First-principles data

r2SCAN run on rhombohedral KMg2Cd2Sb3 [R-3m, rhombohedral] finished: frequency of the lowest Γ-point optical mode (negative values denote imaginary frequencies) = 35.34 cm⁻¹
PBEsol run on monoclinic Pd2CoNi [C2/m, monoclinic] finished: frequency of the lowest Γ-point optical mode (negative values denote imaginary frequencies) = 125.9 cm⁻¹
MACE-MPA-0 (machine-learned potential) run on rhombohedral Mg2SnZn2O5 [R3m, rhombohedral] finished: frequency of the lowest Γ-point optical mode (negative values denote imaginary frequencies) = 26.18 cm⁻¹
LDA run on tetragonal RuPt [P4/mmm, tetragonal] finished: frequency of the lowest Γ-point optical mode (negative values denote imaginary frequencies) = 166.7 cm⁻¹
LDA run on monoclinic SnSi4Ge2C [Cm, monoclinic], biaxially strained by -4.5% in the (001) plane (remark: doubtful) finished: frequency of the lowest Γ-point optical mode (negative values denote imaginary frequencies) = 59.67 cm⁻¹
PET-MAD-S 1.6 (machine-learned potential) run on tetragonal Mg4CuGa [I422, tetragonal] finished: frequency of the lowest Γ-point optical mode (negative values denote imaginary frequencies) = 123.0 cm⁻¹
r2SCAN+D3(BJ) run on Ge4SF6 [R3], at 4.5 GPa finished: frequency of the lowest Γ-point optical mode (negative values denote imaginary frequencies) = 75.81 cm⁻¹
PBEsol run on BaPdAlSi2 [I4mm] finished: frequency of the lowest Γ-point optical mode (negative values denote imaginary frequencies) = 87.06 cm⁻¹
HSE06 run on Rb2NaCaF6 [Fm-3m] finished: frequency of the lowest Γ-point optical mode (negative values denote imaginary frequencies) = -37.75 cm⁻¹
MEAM (force field) run on CrMn2Ni [P4/mmm], +1.5% uniaxial strain along [100] finished: frequency of the lowest Γ-point optical mode (negative values denote imaginary frequencies) = 167.0 cm⁻¹
HSE06 run on trigonal MgPbZnSe3 [P3m1, trigonal] finished: frequency of the lowest Γ-point optical mode (negative values denote imaginary frequencies) = 16.56 cm⁻¹
SevenNet-l3i5 (machine-learned potential) run on tetragonal LuScH4F2 [I4/mmm, tetragonal] finished: frequency of the lowest Γ-point optical mode (negative values denote imaginary frequencies) = -208.6 cm⁻¹
PET-MAD-S 1.6 (machine-learned potential) run on orthorhombic BaVN3 [Cmcm, orthorhombic], at p = 8 GPa finished: frequency of the lowest Γ-point optical mode (negative values denote imaginary frequencies) = -118.0 cm⁻¹
r2SCAN run on tetragonal Co3Pd5 [P4/mmm, tetragonal] finished: frequency of the lowest Γ-point optical mode (negative values denote imaginary frequencies) = 61.21 cm⁻¹
PBEsol run on monoclinic CsRbGe2F6 [Pm, monoclinic], at the lattice parameters of CsKGe2F6 finished: frequency of the lowest Γ-point optical mode (negative values denote imaginary frequencies) = 32.73 cm⁻¹
PBEsol run on orthorhombic SiGe3 [Cmcm, orthorhombic] finished: frequency of the lowest Γ-point optical mode (negative values denote imaginary frequencies) = 59.24 cm⁻¹, direction-averaged lattice contribution to the thermal conductivity at 300 K = 45.81 W/(m K), direction-averaged lattice contribution to the thermal conductivity at 300 K with every element isotopically pure = 52.20 W/(m K)
HSE06 run on tetragonal HfZrMo2Si2 [I4mm, tetragonal] finished: frequency of the lowest Γ-point optical mode (negative values denote imaginary frequencies) = 118.8 cm⁻¹
HSE06 run on Ba5Al6 [P-6m2] finished: frequency of the lowest Γ-point optical mode (negative values denote imaginary frequencies) = 50.66 cm⁻¹
MEAM (force field) run on dhcp Pd [P63/mmc], +0.8% uniaxial strain along [11-20] finished: frequency of the lowest Γ-point optical mode (negative values denote imaginary frequencies) = 62.25 cm⁻¹
PBEsol run on rhombohedral Al3B2As5 [R3m, rhombohedral], biaxially strained by -1.2% in the (10-10) plane finished: frequency of the lowest Γ-point optical mode (negative values denote imaginary frequencies) = 45.51 cm⁻¹
rev-vdW-DF2 run on tetragonal beryllium selenide [P4/nmm, tetragonal] finished: frequency of the lowest Γ-point optical mode (negative values denote imaginary frequencies) = 129.3 cm⁻¹, direction-averaged lattice contribution to the thermal conductivity at 300 K = 26.33 W/(m K), phonon thermal conductivity κph in the plane normal to c at 300 K = 38.53 W/(m K), lattice thermal conductivity parallel to c (300 K) = 1.922 W/(m K), direction-averaged lattice contribution to the thermal conductivity at 300 K with every element isotopically pure = 28.89 W/(m K)
r2SCAN+rVV10 run on orthorhombic Ge2STe [Pmn21, orthorhombic] finished: frequency of the lowest Γ-point optical mode (negative values denote imaginary frequencies) = 32.37 cm⁻¹
r2SCAN run on TiRhZn [C2/c] finished: frequency of the lowest Γ-point optical mode (negative values denote imaginary frequencies) = 99.00 cm⁻¹
r2SCAN run on monoclinic hafnium oxide [P21/c, monoclinic] finished: frequency of the lowest Γ-point optical mode (negative values denote imaginary frequencies) = 113.1 cm⁻¹, orientationally averaged electronic relative permittivity εr,∞ = 4.541, mean long-wavelength refractive index = 2.131 [experiment: HfO2 (monoclinic, P21/c): refractive index 2.03 (film, at 550 nm, spectroscopic ellipsometry); HfO2 (phase not stated): electronic permittivity 4 (from refractive index squared)]
PET-OMAD-S (machine-learned potential) run on orthorhombic InB4P4Sb [Imm2, orthorhombic] finished: frequency of the lowest Γ-point optical mode (negative values denote imaginary frequencies) = 63.03 cm⁻¹
r2SCAN run on monoclinic MgTa2S6 [C2/m, monoclinic] finished: frequency of the lowest Γ-point optical mode (negative values denote imaginary frequencies) = 36.34 cm⁻¹, orientationally averaged electronic relative permittivity εr,∞ = 5.982, mean long-wavelength refractive index = 2.446
PBEsol run on orthorhombic SrAl2S2Se2 [Cccm, orthorhombic] finished: frequency of the lowest Γ-point optical mode (negative values denote imaginary frequencies) = 50.68 cm⁻¹, orientationally averaged electronic relative permittivity εr,∞ = 5.262, direction-averaged lattice contribution to the thermal conductivity at 300 K = 2.361 W/(m K), direction-averaged lattice contribution to the thermal conductivity at 300 K with every element isotopically pure = 2.385 W/(m K), mean long-wavelength refractive index = 2.294
PBEsol run on monoclinic KMgCuS2 [P2/c, monoclinic], at p = 1.5 GPa finished: frequency of the lowest Γ-point optical mode (negative values denote imaginary frequencies) = -28.18 cm⁻¹
r2SCAN+D3(BJ) run on monoclinic SrCaI4 [P2/m, monoclinic], biaxially strained by +1% in the (100) plane finished: frequency of the lowest Γ-point optical mode (negative values denote imaginary frequencies) = 36.46 cm⁻¹
MACE-MPA-0 (machine-learned potential) run on MoNiGa [I4mm] finished: frequency of the lowest Γ-point optical mode (negative values denote imaginary frequencies) = 123.5 cm⁻¹
HSE06 run on tetragonal Sc3VRu4 [P4/mmm, tetragonal] finished: frequency of the lowest Γ-point optical mode (negative values denote imaginary frequencies) = 74.82 cm⁻¹
PBEsol run on CoPt4 [I4/m] finished: frequency of the lowest Γ-point optical mode (negative values denote imaginary frequencies) = 106.2 cm⁻¹